| Compound | Symmetry | Case | expt. | Theory | Remark | Result |
|---|---|---|---|---|---|---|
| Sb2SeS2 | C2/m | - | Sb2SeS2 (alloy, Pnma): band gap 1.42 eV (film, optical transmission) | HSE | - | theoretical lowest direct bandgap 1.46 eV; theoretical band gap including spin-orbit coupling 1.37 eV; theoretical SOC-corrected minimum direct gap 1.40 eV |
| PbSr2F6 | Immm | - | - | r²SCAN | - | theoretical lowest direct bandgap 5.77 eV; theoretical band gap including spin-orbit coupling 4.94 eV |
| YPd2Sn | Fm-3m | - | electron–phonon coupling constant 0.7 (polycrystal, by McMillan's formula, inverted McMillan formula from Tc and the Debye temperature) | PBEsol + SOC | - | intraband plasma frequency Ωp 4.3 eV; rms Fermi velocity √⟨v_F²⟩ 0.53 ×10⁶ m/s; density of states at the Fermi level for both spins 0.48 per eV per atom; electron–phonon coupling constant λ 1.43; λtr 1.68; phonon energy at which the cumulative transport electron-phonon coupling reaches half its total 3.8 meV |
| Co7Ti | P-6m2 | - | - | AM05 | doubtful: it includes the strain energy of another functional's geometry | formation energy per atom -0.07 eV per atom |
| zinc-blende BeS | F-43m | - | band gap 5.5 eV | HSE06+D3 | - | theoretical VBM–CBM gap 3.98 eV |
| InPSe2S2 | P1 | at 300 K | - | r²SCAN+rVV10 | - | median mean free path of heat carriers 45 nm; thermal-conductivity-weighted median phonon group velocity 1.9 km s⁻¹; median lifetime of heat-carrying phonons 23 ps |
| YGa4N5 | Cmc21 | - | - | r²SCAN | - | theoretical VBM–CBM gap 2.48 eV |
| AlCuLaCa | F-43m | - | - | r²SCAN | - | volume-normalised absorption cross-section of a small spherical particle in water over 400–700 nm 23 μm²/μm³; volume-normalised absorption cross-section of a small spherical particle in water over 700–1350 nm 7.5 μm²/μm³ |
| NpBe2TlCl8 | R-3 | - | - | r²SCAN+U | - | unsigned on-site spin magnetic moment (Np, w/ SOC) 3.59 μ_B; total spin magnetic moment with spin-orbit coupling 3.88 μB per formula unit |
| Gd2GeO5 | P21/c | (100) face, terminated by 2 O over Gd, from the bulk band edges | - | r²SCAN | - | E_vac − E_VBM 6.23 eV |
| SnAg3LaO5 | C2/m | - | - | r²SCAN+rVV10 | - | mass density 6.72 g/cm^3; ΔE vs. competing phases 112 meV/atom; atomization energy per atom 4.69 eV per atom |
| Ge2OF2 | C2/m | holes | - | HSE06 + SOC | - | S at carrier concentration 1e+18 cm⁻³ and T = 900 K 762 uV/K; S at carrier concentration 1e+19 cm⁻³ and T = 900 K 564 uV/K; S at carrier concentration 1e+20 cm⁻³ and T = 900 K 366 uV/K; S at carrier concentration 1e+21 cm⁻³ and T = 900 K 172 uV/K |
| Y11Lu5O24 | P1 | - | - | r²SCAN | - | Raman shift Δν̃ of the most intense peak 376 cm-1; integrated intensity of the strongest Raman line as a percentage of the total 21; absolute Raman scattering efficiency of the strongest line 40 ×10⁻⁹ per cm per sr; total Raman scattering efficiency 190 ×10⁻⁹ per cm per sr; mean ε∞ 3.79 |
| Ta2MgN4 | Cmcm | - | - | HSE06 + SOC | - | thermoelectric power of the undoped crystal parallel to the a axis at 900 K -342 uV/K; thermopower S (undoped, b direction, 600 K) 308 uV/K; thermopower S (undoped, b direction, 900 K) 98 uV/K; Sc (undoped, 600 K) 498 uV/K; Sc (undoped, 900 K) 362 uV/K |
| Ba2H3Br | P-3m1 | - | - | r²SCAN | without LO-TO splitting | highest-frequency Γ mode without LO–TO splitting 901 cm-1 |
| Ga6Ir7Sc4 | Im-3m | - | - | r²SCAN | - | plasma frequency ωp 2.70 eV; √⟨v_F²⟩ 3.63 ×10⁵ m/s; bulk resistivity × electron mean free path 26.2 ×10⁻¹⁶ Ω m² |
| MoTeO6 | R-3 | mobile electrons | - | HSE06 + SOC | - | maximum PF/τ at 300 K 10 ×10¹⁰ W/(m K² s); maximum PF/τ at 600 K 28 ×10¹⁰ W/(m K² s); maximum PF/τ at 900 K 47 ×10¹⁰ W/(m K² s) |
| Sr6N2Te3 | R-3c | - | - | r²SCAN+rVV10 shifted to the HSE06 gap | - | theoretical absorption onset energy minus bandgap 0.37 eV; absorption threshold for vertical transitions at α = 10 μm⁻¹ 3.15 eV; linear absorption coefficient (direct transitions, 589 nm) 0.00 per μm; maximum theoretical PV efficiency for a 0.5-micrometer-thick absorber (direct absorption only) 6.6 % |
| Ga3ZnCa4 | Pmm2 | - | - | r²SCAN | - | shear modulus 22.9 GPa; Young modulus 56.8 GPa; lateral contraction ratio ν 0.24; mass density 3.50 g/cm^3; bulk modulus B 32.7 GPa; Ranganathan–Ostoja-Starzewski anisotropy index 2.6 |
| TiSeS4 | P2/m | - | - | DFT-LDA | doubtful: it includes the strain energy of another functional's geometry | formation energy per atom -0.78 eV per atom |
| gallium metaphosphate | P21/c | - | - | r²SCAN | - | bulk modulus B 56.0 GPa |
| TiCuAgS3 | P21/m | - | - | r²SCAN | - | r²SCAN energy gap without spin-orbit interaction 0.35 eV |
| CuDy3GeS7 | P63 | at 300 K | - | r²SCAN | - | frequency at 50% cumulative lattice thermal conductivity for 100 nm grains 44 cm-1; frequency at 90% cumulative lattice thermal conductivity for 100 nm grains 98 cm-1 |
| Ag2Sr2SeSF2 | P4mm | - | - | r²SCAN shifted to the HSE06 gap | - | long-wavelength index of refraction 2.25; optical permittivity ε_opt 5.06; refractive index at 589 nm 2.44; Δn (long-wavelength limit) 0.009; 589 nm birefringence 0.111; absorption threshold for vertical transitions at α = 1 μm⁻¹ 2.18 eV |
| ErZn3 | Pnma | - | - | r²SCAN | - | imaginary part of the interband dielectric function at 3 eV 15; imaginary part of the interband dielectric function at 5 eV 7.0 |
| NiFe2Te2 | Ibam | two-dimensional crystal, 2 layers | - | r²SCAN+D3(BJ) | - | energy of cleavage 0.44 J m-2 |
| TaNiO4 | I41md | - | - | r²SCAN+U | - | mass density 7.83 g/cm^3; ΔE vs. competing phases 90 meV/atom |
| AlCoPa | P-62m | - | - | r²SCAN | - | imaginary part of the interband dielectric function at 0.5 eV 64; imaginary part of the interband dielectric function at 0.75 eV 39; imaginary part of the interband dielectric function at 1 eV 38; imaginary part of the interband dielectric function at 1.25 eV 33; imaginary part of the interband dielectric function at 1.5 eV 30; imaginary part of the interband dielectric function at 2 eV 30 |
| WY3O7 | C2221 | - | - | r²SCAN+U and HSE06 | signs depend on the cell's orientation | e14 -0.08 C/m²; e25 0.01 C/m²; e36 0.01 C/m² |
| Pd7Se2 | P21/c | - | - | r²SCAN | - | compression modulus 145 GPa |
| Lu2OF4 | Pmc21 | - | - | r²SCAN+U ΔSCF, scaled to measurement | - | estimated E_abs (Ce³⁺, lowest 4f→5d) 3.99 eV |
| interface of Hg0.0625Cd0.0625Mg0.875S with ZnSe, strained to ZnSe (001) | - | - | - | HSE06 + SOC | - | conduction-band edge of ZnSe above that of Hg0.0625Cd0.0625Mg0.875S -0.068 eV; valence-band edge of Hg0.0625Cd0.0625Mg0.875S above that of ZnSe -1.280 eV; theoretical Eg(Hg0.0625Cd0.0625Mg0.875S) 3.671 eV; theoretical Eg(ZnSe) 2.323 eV |